Heusler Ni₂MnIn by DFT-PBE => cell volume per atom 14 Å³/atom; vs measured: volume = 13.96 Å³/atom (diffraction)
hcp silver (space group P6₃/mmc) by DFT-PBEsol => lowest optical phonon frequency at Γ (imaginary shown as negative) 68.73 1/cm, phonon-limited in-plane resistivity ρab at 300 K 1.924 μΩ·cm, c-axis electron-phonon resistivity at 300 K 1.901 μΩ·cm, EPC constant λ 0.140, conduction-electron mean free path at 300 K 45.37 nm; vs measured: Ag (Fm-3m): resistivity = 1.63 μΩ cm (bulk), electron–phonon coupling constant = 0.1 (point-contact (transport-like) lambda, free-electron model, point-contact spectroscopy); Ag (cubic, Fm-3m): resistivity = 1.59 μΩ cm (293 K)
fcc platinum, +2.4% biaxial strain in the (001) plane, other dimensions held by DFT-PBEsol => intrinsic resistivity at 300 K 11 μΩ·cm; vs measured: unstrained Pt (fcc, Fm-3m): resistivity = 9.83 μΩ cm (273 K)
La2EuMg3 (space group P-3m1) by DFT-r2SCAN => net spin moment 0.0 μB per atom
Ti₃PdO (space group Pm-3m) by r²SCAN+rVV10 => largest atomic magnetic moment 0.21 Bohr magnetons, magnetization 0.17 T, modulus of the electron spin polarization P(EF) 52 %, energy of the lowest non-ferromagnetic order relative to the ferromagnetic state 10 meV per magnetic atom
cubic lanthanum dihydride, +2% biaxial strain in the (001) plane by DFT (LDA) => cell volume per atom 15 Å³/atom; vs measured: unstrained LaH2 (Fm-3m): volume = 15.17 Å³/atom (diffraction)
magnesium cyanamide (space group R-3m) by DD-r²SCANH => DD-r2SCANH minimum direct gap minus fundamental gap 0.70 eV
CsZnPS₄ (space group I-4) by SCAN => calculated band-gap energy 3.0 eV